Simulation summary

According to r²SCAN, ScCoPdZn (F-43m) has an energy above the hull (EAH) of 99 meV atom⁻¹, a cohesive energy of 4.04 eV/atom, a Fermi-level density of states of 0.35 per eV per atom, an unenhanced Sommerfeld coefficient γ of 3.28 mJ/(mol K²) and a crystallographic density Dx of 7.75 g cm⁻³.
At the r²SCAN level, CePt2Sn (P6_3/mmc) shows an energy above the hull (EAH) of 11 meV atom⁻¹, a cohesive energy of 5.64 eV/atom, a Fermi-level density of states of 1.08 per eV per atom, an unenhanced Sommerfeld coefficient γ of 10.20 mJ/(mol K²), a crystallographic density Dx of 12.69 g cm⁻³ and a formation energy per atom including spin-orbit coupling of -0.966 eV/atom.
According to r²SCAN, Cu2ZnSi (R-3m) has an energy above the hull (EAH) of 124 meV atom⁻¹, a cohesive energy of 3.44 eV/atom, a Fermi-level density of states of 0.24 per eV per atom, an unenhanced Sommerfeld coefficient γ of 2.32 mJ/(mol K²) and a crystallographic density Dx of 7.38 g cm⁻³.
According to r²SCAN, Sr2PdPt2 (C2/c) has an energy above the hull (EAH) of 56 meV atom⁻¹, a cohesive energy of 4.61 eV/atom, a Fermi-level density of states of 0.34 per eV per atom, an unenhanced Sommerfeld coefficient γ of 4.00 mJ/(mol K²), a crystallographic density Dx of 9.64 g cm⁻³ and a formation energy per atom including spin-orbit coupling of -0.761 eV/atom.
According to PBEsol+DMFT, the (110) surface of MgRh2In (Fm-3m) (4.4 Å film) has an electronic specific-heat coefficient γ of 7.040 mJ/(mol K²).
At the r2SCAN, harmonic, at constant volume level, BiAl(BO3)2 (C2) shows a harmonic heat capacity CV at 298 K (r2SCAN) of 154 J/(mol K).
According to PBEsol+DMFT, LuCoGa5 (P4/mmm) (-1.6% uniaxial strain along [110]) has an electronic specific-heat coefficient γ of 4.648 mJ/(mol K²). Experimentally, LuCoGa5 (P4/mmm) has a Sommerfeld coefficient of 5.999 mJ/(mol K²) (roughly, on a single crystal).
At the r²SCAN level, Na3CaMg3AlF14 (R-3m) shows a vibrational entropy S_vib at T = 50 K of 29 J/(mol K), a vibrational entropy S_vib at T = 100 K of 119 J/(mol K), a vibrational entropy S_vib at T = 200 K of 321 J/(mol K), a vibrational entropy S_vib at T = 298 K of 488 J/(mol K), a vibrational entropy S_vib at T = 600 K of 834 J/(mol K) and a vibrational entropy S_vib at T = 1000 K of 1104 J/(mol K).